compound  space group  system  measured  theory  result
TiMo2  I4/mmm  -  -  PET-MAD-S 1.6 (machine-learned potential)  shear modulus (Hill average) 73.40 GPa; Young's modulus (Hill average) 191.2 GPa; elastic constant C11 296.5 GPa; elastic constant C12 95.72 GPa; elastic constant C13 105.7 GPa; elastic constant C33 250.0 GPa
WMoB  P3m1  -  -  PET-OMat-S (machine-learned potential)  shear modulus (Hill average) 123.8 GPa; Young's modulus (Hill average) 320.8 GPa; elastic constant C11 428.2 GPa; elastic constant C12 156.4 GPa; elastic constant C13 183.4 GPa; elastic constant C33 448.5 GPa
CsCl  F-43m  -  CsCl (CsCl structure, Pm-3m): shear modulus = 9.91 GPa (polycrystal, 298 K, Voigt-Reuss-Hill average of single-crystal constants, from single-crystal elastic constants), Young's modulus = 25.17 GPa (polycrystal, 298 K, Voigt-Reuss-Hill average of single-crystal constants, from single-crystal elastic constants), longitudinal speed of sound = 2.839 km/s (polycrystal, derived from elastic constants and density, VRH average); CsCl (Pm-3m): Poisson's ratio = 0.264 (isotropic value compiled from measured elastic data)  PBEsol  shear modulus (Hill average) 1.00 GPa; Young's modulus (Hill average) 2.90 GPa; energy relative to the CsCl type structure 86.47 meV/atom; Poisson's ratio (Hill average) 0.450; longitudinal speed of sound in a polycrystal 2.095 km/s
calcite-type NaNO3  -  -  shear modulus = 12 GPa (nitratine, single crystal, 298 K, isotropic average), C11 = 56.8 GPa (by ultrasonic pulse echo, on a single crystal), C12 = 21 GPa (by ultrasonic pulse echo, on a single crystal), C13 = 18 GPa (by ultrasonic pulse echo, on a single crystal), C33 = 37.4 GPa (soda niter, single crystal, 298 K)  PBEsol  shear modulus (Hill average) 13.94 GPa; Young's modulus (Hill average) 36.01 GPa; elastic constant C11 62.43 GPa; elastic constant C12 22.44 GPa; elastic constant C13 18.59 GPa; elastic constant C33 31.80 GPa
In2GaPSb2  I-4m2  -  -  PBEsol  shear modulus (Hill average) 26.78 GPa; Young's modulus (Hill average) 68.59 GPa; elastic constant C11 92.82 GPa; elastic constant C12 23.32 GPa; elastic constant C13 39.87 GPa; elastic constant C33 77.42 GPa
cubic perovskite BaSnO3  -  -  shear modulus = 99.9 GPa (cubic, ceramic), Young's modulus = 244 GPa (powder, ultrasonic pulse-echo), Poisson's ratio = 0.221 (polycrystal, 95% dense, ultrasonic pulse-echo)  PBEsol  shear modulus (Hill average) 98.42 GPa; Young's modulus (Hill average) 242.9 GPa; elastic constant C11 285.5 GPa; elastic constant C12 85.69 GPa; elastic constant C44 97.45 GPa; Poisson's ratio (Hill average) 0.234
HfMo2N3  P6_3/mmc  -  -  SevenNet-l3i5 (machine-learned potential)  shear modulus (Hill average) 92.85 GPa; Young's modulus (Hill average) 238.4 GPa; energy relative to the P-3m1 order -7.160 meV/atom
GaBP2  R3m  under uniaxial strain of +1.5% in the [11-20] direction  -  PBEsol  shear modulus (Hill average) 79.17 GPa; Young's modulus (Hill average) 190.8 GPa; energy relative to the unstrained cell 1.894 meV/atom; uniaxial stress, positive in tension 2.700 GPa; Poisson's ratio (Hill average) 0.205
hexagonal Na3Sb  -  -  -  PBEsol  shear modulus (Hill average) 12.87 GPa; Young's modulus (Hill average) 31.96 GPa; elastic constant C11 43.86 GPa; elastic constant C12 15.49 GPa; elastic constant C13 4.67 GPa
Ca3PCl3  Pm-3m  -  -  PET-MAD-S 1.6 (machine-learned potential)  shear modulus (Hill average) 29.43 GPa; Young's modulus (Hill average) 71.40 GPa; elastic constant C11 98.17 GPa; elastic constant C12 13.08 GPa; elastic constant C44 22.92 GPa; Poisson's ratio (Hill average) 0.213
ZrNbN  P3m1  -  -  MACE-MPA-0 (machine-learned potential)  shear modulus (Hill average) 61.67 GPa; Young's modulus (Hill average) 165.5 GPa; elastic constant C11 307.5 GPa; elastic constant C12 100.6 GPa; elastic constant C13 118.4 GPa; elastic constant C33 283.1 GPa
ordered Sn0.25Ge0.125Si0.625  Cmm2  -  -  GFN1-xTB (tight binding)  shear modulus (Hill average) 32.23 GPa; Young's modulus (Hill average) 83.92 GPa